Simulation summary

cubic Hf₂ReMn intermetallic [Fm3̄m] | DFT (PBEsol) | energy of formation: -0.18 eV/atom
hexagonal Co₂TeSe [P6̄m2] | r2SCAN+rVV10 | energy of formation: -0.11 eV/atom
GaZr2GeTe2 [P-4m2] | r2SCAN meta-GGA | energy of formation: -0.85 eV/atom
zinc telluride ZnTe | r2SCAN+rVV10 | energy of formation: -0.53 eV/atom; vs experiment: formation enthalpy -120 kJ/mol (298 K, thermochemical tables)
monoclinic calcium nickel carbide Ca₄Ni₃C₅ [C2/m], spin-unpolarized | r2SCAN meta-GGA | energy of formation: -0.23 eV/atom
hexagonal scandium platinum germanide ScPtGe [P6̄m2] | r2SCAN meta-GGA | energy of formation: -1.10 eV/atom
Mg2Ga [I41/amd] | r2SCAN meta-GGA | energy of formation: -0.09 eV/atom; vs experiment: Mg2Ga (P-62c): formation enthalpy -27.2 kJ/mol (derived from measured fusion and liquid mixing enthalpies, fusion and mixing calorimetry)
tetragonal titanium tantalum germanide TiTaGe₂ [P4/mmm] | DFT (PBEsol) | energy of formation: -0.24 eV/atom
rhombohedral Y₃FeNi₈ intermetallic [R3̄m] | r2SCAN meta-GGA | energy of formation: -0.28 eV/atom
orthorhombic Na₄LiIBr₄ [Cmc2₁] | DFT (PBE) | energy of formation: -1.50 eV/atom
trigonal titanium molybdenum aluminum carbide TiMo₃Al₂C₂ [P3m1] | DFT (PBEsol) | energy of formation: -0.40 eV/atom
CuAlCl4 [P-42c] | r2SCAN meta-GGA | energy of formation: -1.40 eV/atom
monoclinic tin tungsten oxide SnWO₄ [Pc] | r2SCAN meta-GGA | energy of formation: -1.98 eV/atom; vs experiment: SnWO4 (phase not stated): formation enthalpy -1163 kJ/mol (298 K)
monoclinic tantalum platinum antimonide TaPt₆Sb [P2₁/m] | r2SCAN meta-GGA | energy of formation: -0.43 eV/atom
orthorhombic europium mercury tin sulfide EuHgSnS₄ [Ama2] | r2SCAN+rVV10 | energy of formation: -0.99 eV/atom
rhombohedral strontium magnesium indium phosphide SrMgIn₄P₄ [R3̄m] | DFT (PBE) | energy of formation: -0.45 eV/atom